Simulation summary

Q: What does HSE06+D3 give for AlFO [No. 63]?
A: The magnetic moment is 0.0 μB per atom.

Task: estimate the r²SCAN+D3(BJ)-ATM result for MoReS4 [No. 6].
Answer: E_form -0.8 eV per atom

Task: estimate the r²SCAN result for PTi [No. 194] (remark: doubtful).
Answer: avg. Fermi velocity vF 3.554 10⁵ m/s

Task: estimate the r²SCAN result for CaLiSb [No. 189].
Answer: electron DOS mass 0.62 m_0, electron effective mass in the lightest direction 0.14 m_0, largest principal value of the conduction-band effective mass tensor 1.39 m_0, interband spacing to the next-higher band at the electron band edge 1.09 eV, hole DOS mass 0.46 m_0 and lowest hole effective mass in any crystal direction 0.19 m_0

Q: What does r²SCAN give for CIn2NTi4 [No. 164]?
A: The electrical resistivity at 300 K is 25 μΩ·cm.

Q: What does HSE06 give for TaPtAl [F-43m]?
A: The cell volume per atom is 18 Å³/atom.

Task: estimate the REBO (force field) result for a 2D sheet of MoS2 (in-plane uniaxial ε = +1%, ⊥ shortest lattice translation).
Answer: lowest zone-center optical phonon frequency (negative if imaginary) 282.1 1/cm

Task: estimate the HSEsol result for Al2Rb2SSe3 [No. 15].
Answer: cell volume per atom 28 Å³/atom

Q: What does r²SCAN give for WRu2 [I4/mmm]?
A: The cell volume per atom is 14 Å³/atom.

Q: What does PBEsol give for CMoW [No. 31]?
A: The calculated band-gap energy is 0.0 eV.

Task: estimate the r²SCAN result for SnY2Zn3 [No. 156].
Answer: E_form -0.6 eV per atom

Q: What does r²SCAN give for Cl3GeTl [No. 160]?
A: The ρ_calc is 2.88 g/cm³ and the cohesive energy (E_coh) is 2.96 eV per atom.

Task: estimate the r²SCAN+U result for F5LiW [No. 85].
Answer: ρ_calc 4.97 g/cm³

Q: What does PET-OMAD-S+D3(BJ) (machine-learned potential) give for a 2D sheet of HfSSe [No. 156] (1L)?
A: The cleavage energy Ecl is 0.7 J m⁻².

Task: estimate the r²SCAN result for BiKPt [No. 198].
Answer: ρ_calc 7.62 g/cm³, energy above the convex hull of competing phases 20 meV/atom, cohesive energy (E_coh) 3.31 eV per atom and DOS at EF 0.22 per eV per atom

Q: What does r²SCAN give for Li6RhSr [No. 166]?
A: The ρ_calc is 2.24 g/cm³, the energy above the convex hull of competing phases is 72 meV/atom, the cohesive energy (E_coh) is 2.09 eV per atom and the DOS at EF is 0.44 per eV per atom.

Q: What does r²SCAN+rVV10 give for KI2O5F [Cm]?
A: The maximum thickness-mode coupling k_t² for longitudinal bulk acoustic waves is 42.8 %, the highest longitudinal piezoelectric charge constant is 63.0 pC/N, the maximum longitudinal piezoelectric stress coefficient is 2.70 C m⁻², the maximum effective transverse piezoelectric coefficient e31,f is 0.69 C m⁻², the maximum longitudinal piezoelectric voltage coefficient is 400.2 mV m/N and the highest thin-film figure of merit for energy harvesting (e31,f²/ε) is 5.0 GPa.

Q: What does r²SCAN give for Au3In4La [No. 123]?
A: The lowest optical phonon frequency is 31 1/cm, the highest Γ-point phonon frequency without LO–TO splitting is 157 1/cm and the frequency of La vibrating in phase with its periodic images is 64 1/cm.

Task: estimate the PBE result for bct Sn [No. 139].
Answer: basal-plane ρλ 6.066 10⁻¹⁶ Ω m² and c-axis resistivity–mean free path product 6.775 10⁻¹⁶ Ω m²

Q: What does PBEsol give for Al3AsSb2 [No. 119]?
A: The direction-averaged hole mass mh (harmonic mean) is 0.179 m_0, the GH is 31.34 GPa, the Young's modulus (Voigt–Reuss–Hill average) is 79.83 GPa, the elastic constant C11 is 107.0 GPa and the elastic constant C12 is 25.66 GPa.

Q: What does PET-OMAD-S (machine-learned potential) give for Pb2STe2Zn [No. 164]?
A: The E_form is -0.4 eV per atom.

Task: estimate the PBE+D3(BJ) result for a sheet of MoSe2 (two layers, turned 180°, Se over Mo).
Answer: interlayer binding energy of the bilayer 0.541 J m⁻²

Q: What does r²SCAN give for BrClHg2P [No. 12]?
A: The E_form is -0.5 eV per atom.

Task: estimate the r²SCAN result for Sc2MgRe [P4/mmm].
Answer: ρ_calc 6.04 g/cm³, energy above the convex hull of competing phases 70 meV/atom, cohesive energy (E_coh) 4.42 eV per atom and DOS at EF 0.87 per eV per atom

Task: estimate the r²SCAN result for Co7Ge4Mn3Ni2 [No. 166].
Answer: magnetic moment 1.3 μB per atom

Task: estimate the PBEsol result for CoNiCu [Imm2] (+1.5% biaxial strain in the (100) plane).
Answer: unit cell dimension a 2.435 Å, unit cell dimension b 3.573 Å, lattice constant c 7.524 Å, ρ_calc 9.192 g/cm³, average nearest-neighbour interatomic distance 2.435 Å and shortest bond length from Cu to its first coordination sphere 2.435 Å

Task: estimate the PET-OMAD-S (machine-learned potential) result for GeSe4Sn [No. 82].
Answer: E_form -0.2 eV per atom

Q: What does r²SCAN+rVV10 give for ClF2 [No. 1]?
A: The magnetic moment is 0.0 μB per atom.

Q: What does r²SCAN give for CuTaO2F2 [Cmcm]?
A: The magnetic moment is 0.0 μB per atom.

Task: estimate the r²SCAN result for CuLi5N2 [No. 47].
Answer: cell volume per atom 11 Å³/atom

Q: What does GLLB-SC give for AlAsInP [No. 156] ((0001) biaxial strain, ε = +1.2%)?
A: The calculated band-gap energy is 2.1 eV.

Q: What does EAM (force field) give for Ag [No. 225]?
A: The longitudinal wave velocity of the polycrystalline aggregate is 3.707 km s⁻¹, the polycrystalline transverse sound velocity is 1.688 km s⁻¹ and the Debye temperature (elastic) is 219.9 K.
When it is measured, the longitudinal speed of sound is 3640 m/s (fcc, 293 K), the transverse speed of sound is 1.61 km/s (polycrystal, 295 K) and the Debye temperature is 212 K.